DFT results

crystal, symmetry, system, method, V/N [Å3/atom], observed
ScTiHfN, P-3m1, -, HSE06, 16.0, -
Y2RuSn2, Ibam, -, r2SCAN, 25.0, -
Ag3Ni2PtO6, C2/m, -, r2SCAN+U, 12.3, -
TlBaHfTaO6, F-43m, -, HSEsol, 13.6, -
C14H12O8S4, P-1, -, r2SCAN+D3(BJ), 11.0, "volume = 11.43 Å³/atom (100 K, diffraction)"
TiNi2Pt2, P2/m, "SL with (m, n) = (1, 1)", EAM (force field), 13.5, -
Rh2CuSn, P4/mmm, -, PBEsol, 14.5, Rh2CuSn (Fm-3m): volume = 14.51 Å³/atom (diffraction)
Co2Cu3In5, P3m1, at a pressure of 8 GPa, SevenNet-l3i5 (machine-learned potential), 16.6, -
Mg2In2Te2Se3, P-3m1, -, r2SCAN+rVV10, 28.3, -
Al3BP3As, Pmm2, -, HSE06, 18.7, -
C3H9ISn, P2_1/m, -, r2SCAN+D3(BJ), 13.5, -
γ-Na2UF6, -, -, PBEsol, 14.0, Na2UF6 (P3): volume = 13.01 Å³/atom (diffraction)
Nb3Sb, Pm-3n, -, vdW-DF3-opt2, 18.2, volume = 18.24 Å³/atom (diffraction)
UFe2Si2, I4/mmm, -, r2SCAN, 15.6, -
Nb4SnB3, P6_3/mmc, -, r2SCAN, 14.3, -
TiPt3Li2, Cmmm, -, HISS+SOC, 13.6, -
niobium arsenide, I4_1md, -, PET-OMat-S (machine-learned potential), 17.9, volume = 17.39 Å³/atom (diffraction)
nickel monoaluminide, P6_3/mmc, -, LDA, 13.4, NiAl (Pm-3m): volume = 11.96 Å³/atom (diffraction)
ordered Mg0.5Zn0.5PbAs2, I-4, uniaxial strain ∥ [100]: +2.4%, PET-OMat-S (machine-learned potential), 29.1, -
Al3Co, Immm, -, PBEsol, 15.0, -
Y3Ni2, Cmmm, -, r2SCAN, 22.9, Y3Ni2 (P41212): volume = 23.09 Å³/atom (diffraction)
Pt3SO5, R3, -, rVV10, 13.3, -
Mg2AgSn, P4/mmm, -, r2SCAN, 20.9, -
SrTi(BO3)2, R-3, -, HSE06, 11.3, -
Nb2InC, R3m, -, r2SCAN, 15.8, -
YCo6Ga6, Immm, -, r2SCAN, 13.8, -
Hg4BeSeTe4, R3m, -, r2SCAN, 31.7, -
Ti8TaW11N20, P4mm, -, r2SCAN, 10.8, -
r-boron monosulfide, R-3m, -, vdW-DF-cx, 13.6, -
HfCuGaAl, Pmmm, -, HSE12s, 16.1, -
PbZrS3, Pm-3m, -, PBEsol, 24.1, PbZrS3 (Pnma): volume = 23.63 Å³/atom (diffraction)
rhombohedral antimony tritelluride, R-3m, -, r2SCAN+rVV10, 32.9, volume = 31.24 Å³/atom (diffraction)